{"compound": "PbB2O3F2", "space_group": "Pba2", "method": "r2SCAN+rVV10", "cell volume per atom [Å³ per atom]": 11}
{"compound": "V3Co", "space_group": "Pm-3n", "system": "on the lattice of V3Ir", "method": "MACE-MPA-0 (machine-learned potential)", "min. optical phonon freq. at Γ (imag. as negative) [1/cm]": -29.46}
{"compound": "NaBiTi2O6", "space_group": "Pc", "method": "r2SCAN, static, by perturbation theory", "zero-frequency NLO coefficient d for co-polarized fields, maximized over direction [pm/V]": 24.12, "static Kurtz–Perry coefficient d_KP [pm/V]": 15.57}
{"compound": "HfTiTaN3", "space_group": "P3m1", "method": "LDA", "density of electronic states g(E) within roughly 0.2 eV on either side of the Fermi level [states/eV per atom]": 0.371}
{"compound": "MgPtGe", "space_group": "Pnma", "system": "no spin", "method": "r²SCAN", "E_form [eV/atom]": -0.6}
{"compound": "SrZnAsP", "space_group": "Imm2", "method": "HSE", "net spin moment [μB per atom]": 0.0}
{"compound": "LuMn2B2", "space_group": "I4/mmm", "method": "r²SCAN", "maximum on-site magnetic moment [Bohr magnetons]": 2.67, "magnetic polarization J [T]": 0.00, "abs(P(E_F)) [%]": 0.0, "FM stabilisation energy against the most favourable competing order [meV per magnetic atom]": -184.7}
{"compound": "InGaSe3", "space_group": "R3m", "method": "r2SCAN+rVV10", "electron band mass [m_0]": 0.12}
{"compound": "cubic SrF2", "system": "biaxial ε_∥ = +1.5%, (110) plane", "method": "WC", "electron band mass [m_0]": 0.51}
{"compound": "trirutile CoSb2O6", "method": "r2SCAN+U", "E_form [eV/atom]": -1.6}
{"compound": "NaCoSeCl", "space_group": "P4/nmm", "system": "u: 8.1, double counting: following, kelvin: 600", "method": "PBEsol+DMFT at 600 K with U = 8.1 eV", "proportion of states on the magnetic ions at the poorer edge of the DMFT band gap, defined as 0 if the gap is absent or set by a broad band [%]": 0.0}
{"compound": "(0001) CaAlSnH surface", "space_group": "P3m1", "system": "same orientation, cut at a different position", "method": "r2SCAN+rVV10", "surface energy [J/m²]": 0.9}
{"compound": "Y3InN", "space_group": "Pm-3m", "method": "r²SCAN", "intrinsic resistivity at 300 K [μΩ cm]": 25}
{"compound": "GaBAs2", "space_group": "R-3m", "method": "GGA-PBEsol", "min. optical phonon freq. at Γ (imag. as negative) [1/cm]": 58.96}
{"compound": "W", "experiment": "C44 = 151.4 GPa (bcc, single crystal, 298 K), Poisson's ratio = 0.281 (295 K, from ultrasonic elastic constants), longitudinal speed of sound = 5.22 km/s (ultrasonic), transverse speed of sound = 2887 m/s (293 K, annealed), Debye temperature = 383 K (calorimetric, low-temperature limit)", "method": "GGA-PBEsol", "stiffness matrix element C44 [GPa]": 152.2, "polycrystalline Poisson's ratio ν (Hill average)": 0.293, "longitudinal sound speed in the polycrystalline material [km s⁻¹]": 5.256, "transverse elastic wave velocity in the polycrystal [km s⁻¹]": 2.845, "Debye temperature from elastic constants [K]": 377.5}
{"compound": "antiperovskite Sc3InB", "space_group": "Pm-3m", "method": "PET-OMAD-S (machine-learned potential)", "remark": "without LO-TO splitting", "top zone-centre optical mode [1/cm]": 436}
{"compound": "Ti2SeS3", "space_group": "Cm", "method": "HSE", "calculated minimum direct energy gap [eV]": 0.44}
{"compound": "Al", "experiment": "volume = 16.60 Å³/atom (diffraction)", "method": "GGA-PBEsol", "cell volume per atom [Å³ per atom]": 16}
{"compound": "RuReO4", "space_group": "C2/m", "method": "r²SCAN", "maximum on-site magnetic moment [Bohr magnetons]": 0.54, "magnetic polarization J [T]": 0.14, "abs(P(E_F)) [%]": 56, "FM stabilisation energy against the most favourable competing order [meV per magnetic atom]": 5}
{"compound": "Li3Sr3Al2P2", "space_group": "R3m", "method": "r²SCAN", "crystal density [g cm⁻³]": 2.76, "energy of cohesion [eV/atom]": 3.14, "D(E_F) [per eV per atom]": 0.314}
{"compound": "α-WB", "space_group": "I41/amd", "method": "GGA-PBE", "net spin moment [μB per atom]": 0.0}
{"compound": "HgAuSI", "space_group": "Pccm", "method": "r2SCAN+rVV10", "E_form [eV/atom]": -0.2}
{"compound": "TiSi", "space_group": "Cmcm", "method": "r²SCAN", "line resistivity at 8 nm linewidth and 300 K (square cross-section, r2SCAN) [μΩ cm]": 37.2, "density × phonon-limited electrical resistivity at 300 K [μΩ cm g/cm³]": 72.8}
{"compound": "tetragonal BaO2", "space_group": "I4/mmm", "system": "at 5 GPa", "experiment": "BaO2 (CaC2 type, I4/mmm) at ambient pressure: a = 5.384 Å (larger face-centred tetragonal cell); BaO2 (tetragonal, I4/mmm) at ambient pressure: density = 5.43 g/cm³", "method": "GGA-PBEsol", "unit-cell parameter a [Å]": 3.707, "crystal density [g cm⁻³]": 6.180, "mean nearest-neighbor separation [Å]": 1.839, "smallest first-neighbour distance of oxygen [Å]": 1.471, "maximum distance from O to its first-shell neighbors [Å]": 1.471, "ΔV/V_0 [%]": -5.344}